Computed values

## Ta3W in No. 63
r²SCAN results
plasma frequency: 6.72 eV
rms Fermi velocity: 5.81 ×10⁵ m/s
resistivity times mean free path: 6.79 ×10⁻¹⁶ Ω m²
lowest plasma frequency: 5.99 eV
highest plasma frequency: 7.57 eV
resistivity times mean free path along best axis: 5.35 ×10⁻¹⁶ Ω m²

## Sc2Co in I4/mmm
r²SCAN results
interband ε2 (3 eV): 12
interband ε2 (5 eV): 7.7

## zircon-type O4PSc in No. 141
HSE06 results
calculated band gap: 6.70 eV
experiment: optical gap = 7.5 eV (powder, exciton peak in VUV luminescence excitation spectrum)

## Cd3HgSe2Te2 in P3m1
AM05 results
volume: 31.7 Å³/atom